First-principles data

C26H18N4 (P-1, no. 2) by r2SCAN+rVV10 => atomic volume 10 Å³/atom; vs measured: volume 10.28 Å³/atom (299 K, diffraction)
TiTe4 (P4/mcc, no. 124) by PBEsol+DMFT at 600 K with a fixed double counting, paramagnetic => PM-state E_gap (DMFT) 0.0 eV, mass enhancement m*/m from DFT+DMFT 1.11, γ per formula unit (DMFT) 4.4 mJ/(mol K²), maximum instantaneous local moment along a single axis (DMFT) 1.61 Bohr magnetons, largest dynamically screened local magnetic moment along a single axis in the paramagnetic phase (DMFT) 0.11 Bohr magnetons
RaTiP2O8 (C2/m, no. 12) by r2SCAN shifted to the HSE06 gap => lowest photon energy with direct absorption coefficient α_dir ≥ 1 μm⁻¹ 4.62 eV, theoretical E_onset − E_g 0.18 eV, lowest photon energy with direct absorption coefficient α_dir ≥ 10 μm⁻¹ 4.88 eV, direct-transition absorption coefficient α(589 nm) 0.00 per μm, η_max of an ideal 0.5 μm thick solar cell (direct transitions only) 0.0 %
ordered Mg0.5Hg0.5Se (P2_1/m, no. 11) by DFT (r2SCAN) => lowest q = 0 optical phonon frequency ν_opt (minus sign if imaginary) 18.46 cm⁻¹, average lattice thermal conductivity at 300 K 1.560 W/(m·K), lattice thermal conductivity (κ_xx + κ_yy + κ_zz)/3 at 300 K with one isotope per element 1.571 W/(m·K)
AlMnHf (Imma, no. 74) by DFT (r2SCAN) => average Hf Bader charge 1.05 e, average Mn Bader charge -0.93 e, average Al Bader charge -0.11 e
CaBaAsH (P6_3mc, no. 186) by HLE17 => theoretical minimum direct energy gap 2.408 eV
Pa-3 PdAs2(110) on P6/mmm NbB2(10-11) by r2SCAN+rVV10 => ideal work of separation 1.94 J/m², minimum interfacial distance 2.00 Å, contact potential difference Φ(PdAs2) − Φ(NbB2) 0.34 eV
Cr3AlCa6Si6O24 (C2/c, no. 15) by r2SCAN+U => net magnetization 0.1 Bohr magnetons per atom
Mg5La (Cmmm, no. 65) by DFT (r2SCAN) => average La Bader charge 0.58 e, average Mg Bader charge -0.12 e
Ca2LiSi3 (Pnnm, no. 58), (100) surface plane, terminated by Li over Si by DFT (r2SCAN) => electron work function 3.6 eV
Al2GaAu7 (C2/c, no. 15) by DFT (r2SCAN) => Fermi-level density of states 0.26 per eV per atom
Al5Ti2Sc (I4/mmm, no. 139), (116) surface plane by DFT (r2SCAN) => electron work function 4.1 eV
ZrSe2(0001) [P-3m1]/HfSiO4(101) [I4_1/amd] interface, coincidence cell 2 by r2SCAN+rVV10 => ideal work of separation 0.504 J/m², minimum interfacial distance 2.86 Å, interfacial dipole shift -0.407 eV
Cu4Dy4K2S9 (C2/m, no. 12) by DFT (r2SCAN) => barycentre of the filled part of the S 3p band referenced to the valence band edge E_v -3.25 eV
MnCrO4 (Cmcm) by r2SCAN+U => effective density of states in the valence band at 300 K 4.2e+19 per cm³, separation of the two highest valence bands in the VBM spin channel 0.22 eV, energy separation between the spin-up and spin-down valence-band maxima 1.92 eV
Cu3InCr8S16 (R3m) by DFT (r2SCAN) => second-order elastic constant C11 151 GPa, second-order elastic constant C12 70.2 GPa, second-order elastic constant C13 63.1 GPa, second-order elastic constant C33 156 GPa, second-order elastic constant C44 36.5 GPa, second-order elastic constant C14 -4.8 GPa
CClF3 (Cmc2_1, no. 36), at 1 GPa by HSE06+D3 => atomic volume 15 Å³/atom
Zr6MgO12 (R-3, no. 148) by DFT (r2SCAN) => Zr-4d N(E_F) per eV per Zr atom 0.52, O-2p N(E_F) per eV per O atom 0.038
SnZnTi6 (Pm-3, no. 200) by DFT (r2SCAN) => maximum magnetic moment on an individual atom 0.55 Bohr magnetons, magnetisation μ_0M 0.00 T, Fermi-level spin polarization magnitude 0.00 %, lowest energy among non-FM spin configurations, referenced to FM -10 meV per magnetic atom
Ruddlesden–Popper Ti2Sr3O7, +0.8% biaxial strain in the (001) plane by MACE-MPA-0 (machine-learned potential) => atomic volume 13 Å³/atom; vs measured: unstrained Ti2Sr3O7 (I4/mmm): volume 12.92 Å³/atom (diffraction)
wollastonite-type CaGeO3 by DFT (r2SCAN) => shear modulus μ 41 GPa, Young modulus 107 GPa; vs measured: CaGeO3 (Pnma): shear modulus 109.5 GPa (ultrasonic interferometry with synchrotron X-rays)
SnHgAg2TeSe3 (Cm, no. 8) by r2SCAN+rVV10 => Ag-4d N(E_F) per eV per Ag atom 0.004, Hg-5d N(E_F) per eV per Hg atom 0.001, Sn-5s N(E_F) per eV per Sn atom 0.00, Sn-5p N(E_F) per eV per Sn atom 0.00, Te-5s N(E_F) per eV per Te atom 0.00, Te-5p N(E_F) per eV per Te atom 0.014
Ni4MnLa2Ge3 (P-4m2, no. 115) by DFT (r2SCAN) (remark: metallic, and in good metals electrons carry most of the heat) => K/G 2.71, v_l 4.75 km s⁻¹, v_t 2.36 km s⁻¹, Debye velocity 2.65 km s⁻¹, T_Debye 307 K, lower limit of lattice thermal conductivity 0.79 W/(m·K)
Ta2Ti (I4/mmm, no. 139) by DFT (r2SCAN) => surface energy weighted by Wulff facet area fractions 2.30 J/m², flatness of the Wulff polyhedron 1.08, elongation ratio of the Wulff shape 1, degree of sphericity of the equilibrium crystal habit 0.97, formation energy E_f of 5 nm NPs 0.400 eV atom⁻¹
CoSmSi2 (Cmcm, no. 63), (101) surface plane, no spin by DFT (r2SCAN) => surface formation energy 1.6 J/m²
Y2O4 (C2/m, no. 12), (001) surface plane by DFT (r2SCAN) => surface formation energy 1.1 J/m²
Ru2WV3 (P4/mmm, no. 123), 99Ru Mössbauer spectroscopy by DFT (r2SCAN) => isomeric shift of ruthenium referred to Ru metal 0.06 mm/s, e²qQ for Ru -0.20 mm/s, ruthenium electric field gradient (V_zz) -2.60 ×10²¹ V/m², electric field gradient asymmetry η at the ruthenium nucleus 0.00
Ga9Ni3Y (R32, no. 155) by r2SCAN+U => theoretical bandgap energy 0.0 eV
Ba2ScPd7P3 (I-4m2) by DFT (r2SCAN) => color coordinate L* 74, CIELAB red-green coordinate a* 2, b* 5, chroma in the CIE L*a*b* colour space 5
Lu2Sr2O5 (P2_1/m, no. 11) by DFT (r2SCAN) => ρ_calc 7.55 g/cm3, E_hull (compound itself excluded from the hull) 53 meV/atom, cohesive energy E_c 6.37 eV atom⁻¹
Sn2AlHf5 (I4/mcm, no. 140), (101) surface plane, terminated by Hf over Sn by DFT (r2SCAN) => surface formation energy 1.8 J/m²
Tl2CeAg2Se4 (C2/m) by r2SCAN+rVV10 => number of electrons in occupied 4f states per Ce atom 1.1, barycentre of the filled part of the Ce 4f band referenced to the valence band edge E_v -0.90 eV, number of electrons in occupied 4p states per Se atom 4.5, barycentre of the filled part of the Se 4p band referenced to the valence band edge E_v -2.19 eV